- InN₀.₉₃₃P₀.₀₆₇ in #186, randomly substituted solid solution: HSE06 computed E_g 0.48 eV
- In₂AlAs₃ in #164, (10-10) surface plane, thickness t = 10.2 Å: PBEsol computed E_g 0.00 eV
- CsTlGeSeS₂ in #12: HSE06 computed E_g 2.48 eV
- TaPdPtCu in #119: r2SCAN computed E_g 0.00 eV
- La₂NiGeO₆ in #12: HSE06 computed E_g 4.80 eV
- InB2N2As in Fmm2: HSE06 computed E_g 0.53 eV
- Gd4Si2O7Se3 in I41/amd: HSE06 computed E_g 3.07 eV
- TiS₃ in #63, (010)-plane biaxial strain: -0.75%: r²SCAN+D3(BJ) computed E_g 0.38 eV [experiment: unstrained TiS3 (P21/m): band gap = 1.0 eV]
- Ag2PO4 in P-1: r2SCAN computed E_g 0.11 eV
- LiBaCeBr₆ in #163: HSE06 computed E_g 4.81 eV
- Cu₂IrO₅ in #2: r2SCAN computed E_g 0.00 eV
- Na₆CeO₅ in #107: HSE06 computed E_g 4.08 eV